With r²SCAN+U, we obtain for GaCr(BO3)2 in R-3 an elastic shear modulus of 122 GPa and a Young modulus of 308 GPa. With r²SCAN+rVV10, we obtain for the I4̄ InPS₄(100)/C2/m Al₂O₃(100) interface an interfacial work of separation of 0.208 J m-2, a shortest interfacial contact distance of 2.93 Å and an interface dipole Δ of -0.340 eV. Calculations on Zn₄In₂As₃I₅(010) in Pmm2 (another cut) with r²SCAN+rVV10 (remark: may be polar) yield a γ_surf of 0.6 J m-2. In the lab, LaGaO3 (Pnma) shows a volume of 11.74 Å³/atom (diffraction). With AM05, we obtain for lanthanum gallate (LaGaO₃) in P6₃/mmc a volume per atom of 14 Å³/atom. With r²SCAN+D3(BJ), we obtain for Hf₃SSe₃Te₂ in P3m1 a lowest zone-centre optic mode frequency (negative when imaginary) of 16.49 cm^-1. With DFT-r2SCAN, we obtain for ScRh₃C(111) in Pm3̄m (top layer C, then ScRh₃) an E_vac − EF of 4.8 eV. In experiments on HgCl2 (Pnma), the band gap is 4.4 eV. Calculations on mercury(II) chloride (HgCl₂) in Pnma (on the r2SCAN+rVV10 structure) with G₀W₀@r²SCAN yield a calculated direct band gap of 5.17 eV. With DFT-r2SCAN, we obtain for La₇Rh₄Pd in Cm a first-neighbor distance r(La–Rh) of 2.82 Å and a first-neighbor distance r(La–Pd) of 2.96 Å.